Computed values

When TiSiTe3 (P-1, no. 2) is calculated with r2SCAN, the volume is 30.0 Å³/atom.

When tetragonal BaO2 (I4/mmm) (+1.2% biaxial strain in the (001) plane) is calculated with vdW-DF2, the volume is 18.6 Å³/atom. In the lab, unstrained BaO2 (I4/mmm) shows a volume of 16.33 Å³/atom (diffraction).

We ran PBEsol on ScGaPAs (P3m1, no. 156) and found that its volume is 24.2 Å³/atom.

When BiTeCl (P63mc) is calculated with r²SCAN+D4, the volume is 33.5 Å³/atom.

We ran PBEsol on NaLi2Rh3O6 (C2/m, no. 12) and found that its volume is 9.8 Å³/atom.

When TlGaSe2 (I4/mcm) is calculated with PET-OMAD-S (machine-learned potential), the volume is 25.3 Å³/atom. Measurements on it find a volume of 26.01 Å³/atom (diffraction).

We ran r²SCAN+D4 on GaOCl (Pca21, no. 29) and found that its volume is 19.7 Å³/atom.

When Ta5Sb4 (I4/m, no. 87) is calculated with r2SCAN, the volume is 21.1 Å³/atom. Experiment gives Ta5Sb4 (I4/m) a volume of 20.62 Å³/atom (293 K, diffraction).

We ran r2SCAN on Na2Ga4O7 (P-3, no. 147) and found that its volume is 11.5 Å³/atom.

When LuY(BO3)2 (P2/c, no. 13) is calculated with r2SCAN, the volume is 11.6 Å³/atom.

We ran PBE on Li3Tc2O8 (R-3m, no. 166) and found that its volume is 12.4 Å³/atom.

We ran PBEsol on Cd4TeSe3 (Cm, no. 8) and found that its volume is 29.7 Å³/atom.

We ran r2SCAN on V2C (P-3m1, no. 164) and found that its volume is 10.8 Å³/atom. Experimentally, V2C (Pbcn) has a volume of 10.99 Å³/atom (diffraction).

We ran PBEsol on GaP (ε_biax = -1.6% in the (001) plane) and found that its volume is 19.7 Å³/atom. Experimentally, unstrained GaP (F-43m) has a volume of 20.24 Å³/atom (diffraction).

When ZrTaSi2 (R-3m, no. 166) is calculated with r2SCAN, the volume is 18.2 Å³/atom.

When stishovite (SiO2) (P42/mnm, no. 136) (-2% axial strain in the [110] direction) is calculated with PET-MAD-S 1.6 (machine-learned potential), the volume is 7.7 Å³/atom. As measured, unstrained SiO2 (P42/mnm) has a volume of 7.79 Å³/atom (diffraction).